| compound | space group | theory | result | lab value |
|---|---|---|---|---|
| As$_{2}$BaPd$_{2}$ | P4/mmm, no. 123 | r2SCAN | superconducting pairing gap 0.045 meV; London penetration length 56 nm; SC coherence length (ξ) 2600 nm; electronic heat capacity coefficient renormalised by electron-phonon coupling 4.1 mJ/(K² mol of formula units); N(E$_{F}$) for both spins 0.24 per eV per atom; plasma frequency 4.2 eV | Sommerfeld coefficient = 4.79 mJ/(mol K²) (from 0.45 to 5 K, from the heat capacity, on a single crystal) |
| Ge$_{12}$Pt$_{4}$Sr | Im-3, no. 204 | PBEsol+SOC | superconducting pairing gap 0.77 meV; relative width of the superconducting gap distribution 16 %; London penetration length 83 nm; SC coherence length (ξ) 59 nm; electronic heat capacity coefficient renormalised by electron-phonon coupling 35 mJ/(K² mol of formula units); N(E$_{F}$) for both spins 0.47 per eV per atom | Sommerfeld coefficient = 41 mJ/(mol K²) (filled skutterudite, specific heat) |
| C40 TaSi2 | P6222 | PBEsol+SOC | superconducting pairing gap 0.066 meV; London penetration length 67 nm; SC coherence length (ξ) 980 nm; electronic heat capacity coefficient renormalised by electron-phonon coupling 3.5 mJ/(K² mol of formula units); N(E$_{F}$) for both spins 0.36 per eV per atom; plasma frequency 3.5 eV | Sommerfeld coefficient = 3.21 mJ/(mol K²) (low-temperature specific heat), plasma energy = 2.6 eV (Drude fit to optical constants) |
| ScAu2Al | Fm-3m | r2SCAN | superconducting pairing gap 0.88 meV; relative width of the superconducting gap distribution 45 %; London penetration length 48 nm; SC coherence length (ξ) 75 nm; electronic heat capacity coefficient renormalised by electron-phonon coupling 10 mJ/(K² mol of formula units); N(E$_{F}$) for both spins 0.47 per eV per atom | Sommerfeld coefficient = 10 mJ/(mol K²) (roughly, below about 0.9 K, from the heat capacity, on a polycrystal) |
| Ni$_{2}$SnZr | Fm-3m, no. 225 | r2SCAN | superconducting pairing gap 0.45 meV; relative width of the superconducting gap distribution 52 %; London penetration length 65 nm; SC coherence length (ξ) 120 nm; electronic heat capacity coefficient renormalised by electron-phonon coupling 8.1 mJ/(K² mol of formula units); N(E$_{F}$) for both spins 0.49 per eV per atom | Sommerfeld coefficient = 8.36 mJ/(mol K²) (Heusler) |
| rock-salt AsSn | Fm-3m, no. 225 | r2SCAN | superconducting pairing gap 0.25 meV; relative width of the superconducting gap distribution 27 %; London penetration length 28 nm; SC coherence length (ξ) 830 nm; electronic heat capacity coefficient renormalised by electron-phonon coupling 2.3 mJ/(K² mol of formula units); N(E$_{F}$) for both spins 0.31 per eV per atom | Sommerfeld coefficient = 2.66 mJ/(mol K²) (from 0.4 to 6 K, by thermal relaxation calorimetry, on a crystal) |
| LaPt | Cmcm | r2SCAN | superconducting pairing gap 0.053 meV; London penetration length 45 nm; SC coherence length (ξ) 1700 nm; electronic heat capacity coefficient renormalised by electron-phonon coupling 4.9 mJ/(K² mol of formula units); N(E$_{F}$) for both spins 0.72 per eV per atom; plasma frequency 5.3 eV | Sommerfeld coefficient = 6 mJ/(mol K²) |
| B1 SY | - | r2SCAN | superconducting pairing gap 0.69 meV; relative width of the superconducting gap distribution 62 %; London penetration length 37 nm; SC coherence length (ξ) 160 nm; electronic heat capacity coefficient renormalised by electron-phonon coupling 3.6 mJ/(K² mol of formula units); N(E$_{F}$) for both spins 0.45 per eV per atom | Sommerfeld coefficient = 3 mJ/(mol K²) (single crystal, uncertainty 0.001, thermal relaxation calorimetry) |